Computed values

1. CrTa2O6 (P42/mnm): r²SCAN+U Ta quadrupolar coupling constant C_Q (absolute value) 854 MHz, highest-frequency Ta NQR line 176 MHz
2. hexagonal C(0001)/β-MoTe₂(001) stack: r²SCAN+rVV10 interface separation energy 0.32 J m⁻², minimum interfacial distance 3.54 Å, work function difference (C minus MoTe₂) -0.47 eV
3. BaAgScTe3 (P21/m), at 300 K: r²SCAN+rVV10 median mean free path of heat carriers 21 nm, median group speed of heat-conducting phonon modes 1.6 km/s, median relaxation time τ of the heat carriers 14 ps
4. Rb3CaZn2F9 (P-3m1): r2SCAN elastic tensor component C11 118 GPa, elastic tensor component C12 48.2 GPa, elastic tensor component C13 50.2 GPa, elastic tensor component C33 113 GPa, elastic tensor component C44 38.0 GPa, elastic tensor component C14 -3.1 GPa
5. GaAlAs (63.6% Ga) (F4̄3m, no. 216), random substitutional alloy: HSE06 X-valley bandgap measured from the VBM 2.06 eV, energy separation between the VBM and the lowest conduction band at the L point 2.07 eV
6. Mg₅S₃Se₂ (Cm, no. 8), +1.2% biaxial strain in the (001) plane: r²SCAN+rVV10 calculated E_g (direct) 3.467 eV
7. MgCrSb (P4/nmm, no. 129): r²SCAN+rVV10 volume 20.9 Å^3/atom
8. NiAs-type ScTe: r2SCAN elastic shear modulus 37 GPa, E-modulus 95 GPa
9. BaSbF₇ (P1̄, no. 2): r2SCAN calculated min. direct gap 4.34 eV, bandgap calculated with spin–orbit coupling (SOC) 4.34 eV
10. Mg2Zn5S7 (R3m): r2SCAN elastic constant C13 43.19 GPa, elastic constant C33 136.2 GPa, elastic constant C44 23.62 GPa, Voigt-Reuss-Hill Poisson ratio ν_VRH 0.320, aggregate compressional wave velocity V_P 5.657 km/s, transverse acoustic velocity v_T in polycrystalline form 2.912 km/s
11. Nb₂Au₃ (I4/mmm, no. 139): r2SCAN (remark: metallic, and in good metals electrons carry most of the heat) Pugh ratio (K/G) 3.13, longitudinal sound velocity v_L 4.15 km/s, transverse speed of sound 1.97 km/s, average sound velocity 2.21 km/s, T_D 254 K, minimal lattice thermal conductivity (k_min) 0.67 W m⁻¹ K⁻¹
12. C4H17N2O12P3Zn2 (Pc): r²SCAN+rVV10 shifted to the HSE06 gap static refractive index n(0) 1.57, electronic dielectric constant 2.47, n at 589 nm 1.58, long-wavelength birefringence 0.024, birefringence at 589 nm 0.025, Abbe's number 79
13. L12 TiPd₃ (Pm3̄m, no. 221), +2.4% biaxial strain in the (111) plane, other dimensions held: PBEsol ΔE vs. the undeformed cell 23.38 meV per atom, mean biaxial stress (tension positive) 10.31 GPa
14. Ce₂Ni₃PtSi₄ (P4̄m2, no. 115): r2SCAN net magnetization 0.00 μB per atom
15. LaPdAuSn₂ (I4̄m2, no. 119): r2SCAN imaginary part of the interband dielectric function at 0.5 eV 19, imaginary part of the interband dielectric function at 0.75 eV 22, imaginary part of the interband dielectric function at 1 eV 17, imaginary part of the interband dielectric function at 1.25 eV 14, imaginary part of the interband dielectric function at 1.5 eV 16, imaginary part of the interband dielectric function at 2 eV 15
16. CaZnSn (P6₃mc, no. 186), conduction-band electrons: r²SCAN with spin–orbit coupling (remark: The undoped crystal's own electrons and holes change the coefficient by 10 μV/K or more up to 10²⁰ per cm³ at 300 K, up to 10²¹ at 600 K and up to 10²¹ at 900 K, and the second set's often at heavier doping and lower temperature too. Those values hang on the overlap, and on giving electrons and holes the same relaxation time. r2SCAN can close a real gap) Seebeck coefficient S at T = 600 K and doping concentration 1e+18 cm⁻³ -30 μV/K, Seebeck coefficient S at T = 600 K and doping concentration 1e+19 cm⁻³ -30 μV/K, Seebeck coefficient S at T = 600 K and doping concentration 1e+20 cm⁻³ -35 μV/K, Seebeck coefficient S at T = 600 K and doping concentration 1e+21 cm⁻³ -45 μV/K
17. BaBi4Cu3O12 (Im-3): r²SCAN+U zz component of the Ba electric-field-gradient tensor in its principal axis system 0.00 ×10²¹ V/m², zz component of the Bi electric-field-gradient tensor in its principal axis system -1.92 ×10²¹ V/m², (V_xx − V_yy)/V_zz at the Bi site 0.00, Bi quadrupolar coupling constant C_Q (absolute value) 19.6 MHz, highest-frequency Bi NQR line 3.26 MHz, zz component of the Cu electric-field-gradient tensor in its principal axis system -7.42 ×10²¹ V/m²
18. Mg3(TeO3)2Br2 (C2/m): r²SCAN+rVV10 zz component of the Te electric-field-gradient tensor in its principal axis system -46.4 ×10²¹ V/m², (V_xx − V_yy)/V_zz at the Te site 0.14, zz component of the Br electric-field-gradient tensor in its principal axis system 3.82 ×10²¹ V/m², (V_xx − V_yy)/V_zz at the Br site 0.06, Br quadrupolar coupling constant C_Q (absolute value) 28.5 MHz, highest-frequency Br NQR line 14.3 MHz
19. HgAsP (Pna2₁, no. 33), temperature: 900, bands: hse06, carriers: electrons, doping: 19: r²SCAN's bands fitted to HSE06's (with spin-orbit coupling) band gap used in the calculation (HSE06 with spin-orbit coupling) 1.24 eV
20. Sn₃GeO₈ (Immm, no. 71), O-site N, site 4h at 0 0.2 0.5: r²SCAN with HSE06 band edges ZPL (h⁺ capture at q = -1) 2.32 eV, E_rel (h⁺ capture at q = -1) 0.97 eV, average phonon energy ⟨ħω⟩ for hole trapping at a defect of charge -1 56 meV, Huang–Rhys factor S (lower bound, hole capture, q = -1) 17.1, classical barrier height E_b for nonradiative h⁺ capture at q = -1 0.47 eV, photoluminescence peak energy for radiative recombination of a valence-band hole with the defect in charge state -1 1.35 eV
21. CeRh₂Si₂ (I4/mmm, no. 139), Rh-site Co, 1 in 10: PBEsol M_tot per cell 1.813 μB, maximum atom-resolved spin moment 0.329 μB, density of states within about 0.4 eV of the Fermi energy 1.694 states/eV per atom, degree of spin polarisation around E_F 23.76 %
22. Cs3BiV2O8 (P-3m1): r²SCAN shifted to the HSE06 gap with spin–orbit coupling static refractive index n(0) 1.98, electronic dielectric constant 3.90, n at 589 nm 2.04, long-wavelength birefringence 0.009, birefringence at 589 nm 0.019, Abbe's number 20
23. IrInSn₃ (Pmma, no. 51): r2SCAN mean atoms-in-molecules (AIM) basin volume for Ir 23.7 Å³, mean atoms-in-molecules (AIM) basin volume for In 22.7 Å³, mean atoms-in-molecules (AIM) basin volume for Sn 25.3 Å³
24. InGaAs (43.75% In)/InAlAs (43.75% In) heterojunction (substrate: In₀.₃₇₅Al₀.₆₂₅As(001)): HSE06 with spin–orbit coupling electron barrier from In₀.₄₃₇₅Ga₀.₅₆₂₅As into In₀.₄₃₇₅Al₀.₅₆₂₅As 0.580 eV, hole barrier from In₀.₄₃₇₅Ga₀.₅₆₂₅As into In₀.₄₃₇₅Al₀.₅₆₂₅As 0.304 eV, calculated bandgap of In₀.₄₃₇₅Ga₀.₅₆₂₅As 0.719 eV, calculated bandgap of In₀.₄₃₇₅Al₀.₅₆₂₅As 1.60 eV
25. CoAsTe (Pbca, no. 61): r2SCAN electron effective mass 1.10 m₀
26. Cs₅Nb₂S₄Cl₉ (Immm, no. 71), H interstitial, in the growth that favours it most: r²SCAN+rVV10 with HSE06 band edges formation energy (E_F = E_g/2) 1.54 eV
27. Rb₂K₂BeAs₂, (112̄0)-oriented slab, about 8 Å thick (on the ordered crystal's own axes), with Zn for the outermost Be: HISS ionisation energy 3.17 eV
28. body-centered cubic Nb: LDA volume 17.1 Å^3/atom; vs experimental value: volume 18.56 Å³/atom (diffraction)
29. Si-La-O-N glass (cation ratio Si:La = 66:34, N/(N+O) = 0.15): r²SCAN+rVV10 (remark: a learned potential made the glass; this method failed its lab check; its conductivities tend to be low) harmonic (Allen-Feldman) thermal conductivity at 600 K 0.822 W m⁻¹ K⁻¹
30. MnPdTe₃ (Pm, no. 6): r²SCAN+rVV10 bandgap calculated with spin–orbit coupling (SOC) 0.00 eV
31. ortho-II Ba₄Y₂Cu₆O₁₃: r2SCAN zz component of the Ba electric-field-gradient tensor in its principal axis system 12.7 ×10²¹ V/m², (V_xx − V_yy)/V_zz at the Ba site 0.35, Ba quadrupolar coupling constant C_Q (absolute value) 72.6 MHz, highest-frequency Ba NQR line 37.0 MHz, zz component of the Y electric-field-gradient tensor in its principal axis system -2.00 ×10²¹ V/m², (V_xx − V_yy)/V_zz at the Y site 0.54
32. Hf₂Zr₂C₃ (C2/m, no. 12): r2SCAN B_0 184 GPa